Zn2PN3 (space group Cmc21); PBEsol+D3; calculated band gap: 2.7 eV; vs experiment: band gap = 3.7 eV (powder, diffuse reflectance)
monoclinic AcNa4O4 (space group C2/m); r2SCAN; net spin moment (with spin-orbit coupling): 0.80 μB per formula unit
Zn2Sn2SiO8 (space group C2/m); LDA; calculated smallest direct gap: 1.621 eV
orthorhombic tantalum pentafluoride (TaF5) (space group Pnma); r²SCAN+rVV10; nearest neighbours (Ta–F): 1.83 Å
tetragonal Ba2S2Se2Ti (space group I4/mmm); r²SCAN + spin-orbit coupling (remark: The undoped crystal's own electrons and holes change the coefficient by 10 μV/K or more up to 10²⁰ per cm³ at 300 K, up to 10²⁰ at 600 K and up to 10²¹ at 900 K, and the second set's often at heavier doping and lower temperature too. Those values, of which some even have their sign reversed, hang on the overlap, and on giving electrons and holes the same relaxation time. r2SCAN can close a real gap. HSE06 gives these bands a gap of 0.36 eV); undoped conductivity over relaxation time (300 K): 2.5 ×10¹⁸ per Ω m s; undoped conductivity over relaxation time (600 K): 5.5 ×10¹⁸ per Ω m s; undoped conductivity over relaxation time (900 K): 9.3 ×10¹⁸ per Ω m s
monoclinic Ba2Li3N4Nb (space group C2/c); r2SCAN; volume: 15 Å³ per atom
silicon scandium titanium oxynitride glass (Si0.63Sc0.27Ti0.1O1.38N0.324); HSE06 (remark: a learned potential made the glass); calculated gap with tail states: 3.751 eV
tetragonal Ba2Cu3LaO6 (space group P4/mmm); HSE06; sizes of the largest moments within atomic spheres (Cu): 0.68 μB
monoclinic F7OV2 (space group Cm); r²SCAN+U+rVV10; effective density of valence states at 300 K: 1.7e+21 per cm³; distance to the next valence band of its spin: 1.94 eV; distance to the valence top of the other spin: 2.04 eV
α-cobalt sulphate; r²SCAN+U; nearest neighbours (S–O): 1.46 Å; nearest neighbours (Co–O): 2.02 Å
triclinic magnesium pyroborate (Mg2B2O5) (space group P1); r²SCAN + spin-orbit coupling; valence spin splitting: 0.00 meV; conduction spin splitting: 0.00 meV
CsSc2F7 (space group Cmmm); r2SCAN; energy above hull: 8 meV/atom; cohesive energy: 5.54 eV/atom; density: 3.97 g/cm³
orthorhombic AlCl2InO2 (space group Pmm2); r²SCAN+D3(BJ)+SOC; calculated band gap: 4.0 eV
rhombohedral As2CaNi2O8 (space group R-3); r²SCAN+U shifted to the HSE06 gap; refractive index at long wavelengths: 1.87; electronic permittivity: 3.51; refractive index at 589 nm: 1.90; birefringence at long wavelengths: 0.012; birefringence at 589 nm: 0.014; Abbe number: 40
Bi4Ge3O12 (space group I-43d), neutral O vacancy, O-rich; r2SCAN; formation energy: 3.5 eV
Nb3Si2 (space group P4/mbm), dilute Ca solute; r2SCAN (remark: it replaces Nb); heat of solution at saturation: 1.57 eV; change of volume: 7.5 Å³ per solute atom